First-principles data

Task: estimate the PBEsol result for ZrPtGe (space group F-43m).
Answer: softest optical mode frequency at q = 0 (negative if unstable) 177.8 cm-1, ⟨ε_∞⟩ 17.23, long-wavelength refractive index n_∞ averaged over polarisation directions 4.151 and n_e − n_o 0.000

Q: What does PBEsol give for K2NaN9 (space group C2/m)?
A: The mean separation ⟨d⟩ between potassium and its 6 closest neighbors is 2.816 Å and the mean separation ⟨d⟩ between sodium and its 6 closest neighbors is 2.545 Å.

Task: estimate the HSE06 result for TlBaPSe4 (space group P21/m).
Answer: calculated bandgap 1.99 eV

Q: What does r2SCAN give for Cu₃CrS₄ (space group I4̄2m, no. 121)?
A: The total magnetic moment per atom is 0.12 μB per atom.

Task: estimate the r2SCAN+U result for KNaFeSi4O10 (space group P-1).
Answer: shortest Si–O distance 1.58 Å, shortest Fe–O distance 2.00 Å, shortest Na–O distance 2.40 Å and shortest K–O distance 2.73 Å

Task: estimate the r2SCAN result for Gd10S19 (space group P42/n).
Answer: energy above the convex hull 0.0 meV atom⁻¹, cohesive energy per atom 5.37 eV atom⁻¹ and density 5.95 g cm⁻³

Q: What does r2SCAN give for Ir₄Si₅ (space group P2₁/m, no. 11) (at 300 K) (remark: metallic, and in good metals electrons carry most of the heat; the lattice part leaves out scattering by electrons, so may be too high)?
A: The electronic thermal conductivity LσT at 300 K (Wiedemann–Franz) is 24 W/(m·K), the single-grain lattice thermal conductivity κ_l (a axis, 100 nm grain) is 5.4 W/(m·K), the b-axis κ_ph within one 100 nm crystallite is 4.7 W/(m·K) and the lattice thermal conductivity along the c axis within a single 100 nm grain is 4.7 W/(m·K).

Task: estimate the PBEsol result for HgAl₄Sb₄Te (space group R3m, no. 160).
Answer: cell volume per atom 30.2 Å³ per atom

Task: estimate the r2SCAN result for MgHg₄Te₅ (space group I4̄m2, no. 119) (temperature: 100).
Answer: four-phonon (4ph) share of scattering among the phonons responsible for heat transport at 100 K from the Peierls–Boltzmann equation in r2SCAN 31.4 % and phonon mean free path at 50% cumulative lattice thermal conductivity at 100 K (BTE, r2SCAN) 154.7 nm

Task: estimate the r2SCAN+rVV10 shifted to the HSE06 gap result for Rb3KNp2Se6 (space group C2/m).
Answer: refractive index in the long-wavelength limit 2.28, clamped-ion dielectric permittivity ε(∞) 5.20, n at 589 nm 2.66, long-wavelength birefringence 0.231, birefringence (λ = 589 nm) 0.496 and photon energy at which the direct absorption coefficient reaches 1 μm⁻¹ 1.91 eV

Q: What does r2SCAN give for NdTmS₃ (space group P2₁/m, no. 11)?
A: The m_h* (15° from a*) is 0.42 mₑ, the b-axis hole effective mass is 1.4 mₑ and the m* of holes at 15° from the c-axis is 1.5 mₑ.

Task: estimate the r2SCAN result for the (010) surface of MgZn₂O₃ (space group Cc, no. 9) (Zn₂O₂-terminated, with MgZnO₂ beneath, from the bulk band edges).
Answer: surface ionization energy 6.45 eV

Experimentally, unstrained BaMnGe (P4/nmm) has a = 4.521, c = 7.906 Å (diffraction).
Task: estimate the r2SCAN result for BaMnGe (space group P4/nmm) (-1% biaxial strain in the (100) plane) (remark: doubtful: this method may have relaxed the cell to another structure than the given one).
Answer: c-axis length 9.970 Å and density 4.659 g cm⁻³

Q: What does r2SCAN with spin–orbit coupling give for MgAlON (space group Pca2₁, no. 29)?
A: The valence-band spin-splitting energy is 1 meV and the conduction band spin-splitting energy is 0.00 meV.

Task: estimate the PBEsol result for a neutral ruthenium vacancy (11-fold site) in ScRu₆P₄ (space group P6̄m2, no. 187) (33-atom cell, from the pure elements).
Answer: ΔE_f 1.70 eV

Q: What does vdW-DF2 give for calcium stannate (CaSnO₃) (space group Pnma, no. 62)?
A: The ΔE_f is -2.46 eV atom⁻¹.

Task: estimate the r2SCAN+U result for NiIn₂GeO₆ (space group P1, no. 1).
Answer: energy relative to competing phases 57 meV atom⁻¹

Task: estimate the r2SCAN+U result for Na₃FeO₃ (space group Cc, no. 9).
Answer: VB effective density of states at 300 K 1.1e+21 per cm³, energy separation to the next valence band of the same spin 0.00 eV and energy offset to the valence-band maximum of the other spin channel 0.12 eV

Q: What does r2SCAN+rVV10 give for FeC6O3SCl2 (space group P-1)?
A: The energy above the convex hull is 342 meV atom⁻¹, the cohesive energy per atom is 5.45 eV atom⁻¹ and the density is 2.15 g cm⁻³.

Q: What does r2SCAN give for FrRu(SO₄)₂ (space group C2/m, no. 12)?
A: The electron density-of-states effective mass is 19 mₑ, the electron effective density of states (Nc) at 300 K is 2e+21 per cm³, the energy of the next same-spin conduction band above the lowest conduction band is 1.18 eV, the effective mass of a hole (m*_h) is 7.3 mₑ, the hole density-of-states effective mass is 7.4 mₑ and the VB effective density of states at 300 K is 5e+20 per cm³.

Q: What does r2SCAN+U give for LuPuO₄ (space group P4/mmm, no. 123)?
A: The cell volume per atom is 12.2 Å³ per atom.

Task: estimate the r2SCAN result for La3ZnGa (space group Cmcm).
Answer: occupation n_4s per Ga atom 1.2, mean energy of the filled gallium 4s states measured from the Fermi level -5.93 eV, occupation n_4p per Ga atom 2.1 and mean energy of the filled gallium 4p states measured from the Fermi level -1.41 eV

Task: estimate the r2SCAN result for MgZr₂Cu₃ (space group P3̄m1, no. 164).
Answer: shortest Mg–Cu distance 2.73 Å and shortest Zr–Cu distance 2.74 Å

Task: estimate the r2SCAN+rVV10 result for Ca₂Pt₂In (space group C2/c, no. 15).
Answer: bulk modulus K 80 GPa

Q: What does r2SCAN+U give for MgMnP₂O₇ (space group P2₁/c, no. 14)?
A: The energy above the convex hull is 5 meV atom⁻¹ and the density is 3.35 g cm⁻³.

Q: What does optPBE-vdW give for HfAuAl (space group P6̄2m, no. 189)?
A: The ΔE_f is -0.56 eV atom⁻¹.

Task: estimate the r2SCAN+rVV10 result for P42/mnm MgF2(110) on Fm-3m TaN(100) (remark: this method missed its lab check).
Answer: film-normal component of the film material's bulk static dielectric tensor 5.29 and electronic contribution to the film material's bulk dielectric constant along the normal 1.96

Task: estimate the r2SCAN result for Zr5TiN2 (space group P-6m2).
Answer: density 6.31 g cm⁻³, energy relative to competing phases 117 meV atom⁻¹, cohesive energy per atom 6.28 eV atom⁻¹ and N(E_F) 0.68 per eV per atom

Task: estimate the r2SCAN result for Sc₄ZrO (space group C2/c, no. 15).
Answer: bulk modulus K 84 GPa

In the lab, BiRhTe (pyrite type) shows a density of 10.61 g/cm³ (298 K, X-ray density).
Q: What does r2SCAN give for BiRhTe (space group P2₁3, no. 198)?
A: The energy above the convex hull is 0.0 meV atom⁻¹, the cohesive energy per atom is 3.75 eV atom⁻¹, the density is 10.31 g cm⁻³ and the formation energy with SOC is -0.379 eV atom⁻¹.

Task: estimate the r2SCAN+rVV10 result for a film of monoclinic TaSe₃(102̄) on orthorhombic Ag₂GeS₃(100).
Answer: shortest nearest-neighbour distance across the interface 3.14 Å and interface dipole potential step ΔV 0.02 eV

Task: estimate the r2SCAN+U ΔSCF, scaled to measurement result for NaSr₃TaO₆ (space group R3̄c, no. 167).
Answer: estimated E_abs (Ce³⁺, lowest 4f→5d) 3.08 eV